DFT results

Compound  Space group  System  Theory  Result  experiment
In5GaAs2Bi4  C2  on the lattice of In5GaAs2Sb4  DFT (LDA)  calculated band-gap energy 0.00 eV  -
Ag2GaBS4(102)  I-4, no. 82  S termination above Ag2GaBS, from the bulk band edges  hybrid DFT (HSE06)  E_vac − E_CBM 3.61 eV  -
TaVSn  I4mm, no. 107  -  DFT (r2SCAN)  mean atomic volume 17.4 Å3/atom  -
TaSiP  P4/nmm, no. 129  -  WC  heat of formation -0.70 eV per atom  -
Mg4Sb2O9  P-3c1, no. 165  Fe incorporated on the Mg sublattice, site 4d at 1/3 2/3 0.31  r²SCAN with HSE06 band edges  (3+/2+) level's depth below the conduction band minimum 4.23 eV; (2+/+) level's depth below the conduction band minimum 4.00 eV; (+/0) level relative to the valence band maximum 3.42 eV; (+/0) level's depth below the conduction band minimum 1.40 eV  -
Al4BP5  R3m, no. 160  -  DFT-PBEsol  heat of formation -0.38 eV per atom  -
palmierite-type Ba3Nb2O8  -  -  DFT (r2SCAN)  mean atomic volume 17.4 Å3/atom  volume 17.29 Å³/atom (diffraction)
Y4Ir2Zn  R-3m, no. 166  -  DFT (r2SCAN)  bulk modulus B 94 GPa  -